Calculations on Cl replacing F (2-fold site) in CaAg5F8 [I-4] (substitution level 1/16) with LDA yield a density of states within about 0.4 eV of the Fermi level of 0.369 states/eV per atom. Calculations on N replacing O (next to 2 Cu and 2 Mg) in MgCu2O4 [Imma] (N doping level: 6.25%) with LDA yield a density of states within about 0.4 eV of the Fermi level of 0.767 states/eV per atom and a largest spin moment on one atom of 0.001 μB. Calculations on ScPdGa [Pnma] with SCAN+rVV10 yield a density of states within about 0.4 eV of the Fermi level of 0.486 states/eV per atom. Calculations on AuIn2 [Pnma] (-2% biaxial strain in the (001) plane) with PBEsol yield a density of states within about 0.4 eV of the Fermi level of 0.370 states/eV per atom and a mean in-plane stress, positive in tension of -1.549 GPa. With GAM, we obtain for beta-Co a density of states within about 0.4 eV of the Fermi level of 1.143 states/eV per atom, a spin polarisation near the Fermi level of -78.24 % and a largest spin moment on one atom of 1.830 μB. In the lab, Co (cubic close-packed (fcc), nanocrystalline, Fm-3m) shows an ordered moment of 1.8 μB (film, 21.6 nm, for Co, 300 K, SQUID magnetometry). With r2SCAN, we obtain for Zn2In2GaGe [P-1] (P-1 configuration, 33% heteroatomic pairs) a density of states within about 0.4 eV of the Fermi level of 0.333 states/eV per atom and an energy relative to the P1 order of 4.330 meV/atom. With LDA, we obtain for MnP2 [P6/mmm] (remark: not the ground state) a density of states within about 0.4 eV of the Fermi level of 0.942 states/eV per atom and a largest spin moment on one atom of 2.577 μB. With TM, we obtain for Ti2Ge [I4/mcm] a density of states within about 0.4 eV of the Fermi level of 0.634 states/eV per atom.